DFT results

| Formula | Symmetry | expt. | Method | Atomic volume [Å³/atom] |
|---|---|---|---|---|
| Ti2CB | P-3m1, #164 | - | LDA | 10.4 |
| ivsite (Na3(HSO4)(SO4)) | - | volume = 12.74 Å³/atom (100 K, diffraction) | r2SCAN | 12.8 |
| Pd7GeSi6 | P4/mmm, #123 | - | MACE-MPA-0 (machine-learned potential) | 14.6 |
| potassium phosphide (K3P) | P6_3/mmc, #194 | - | PBEsol | 34.3 |
| intermetallic Sc3Zr4Tc16Zn | P3m1, #156 | - | r2SCAN | 16.7 |
| intermetallic LaRhGa | C2/m, #12 | - | PBEsol | 20.7 |
| intermetallic CsIr4Al3Sn | P4/nmm, #129 | - | r2SCAN+rVV10 | 18.8 |
| intermetallic Ta3In | Pm-3n, #223 | - | PET-OMat-S (machine-learned potential) | 18.8 |
| Ba3Sr2InAl5 | P-6m2 | - | r2SCAN | 31.5 |
| MgAl2S4 | R-3m | MgAl2S4 (Pnma): volume = 19.10 Å³/atom (diffraction) | PBEsol+D3 | 20.1 |
| ScPdCu | I4mm | - | r2SCAN | 15.8 |
| Rb4Zr5O12 | R-3 | - | r2SCAN+rVV10 | 16.3 |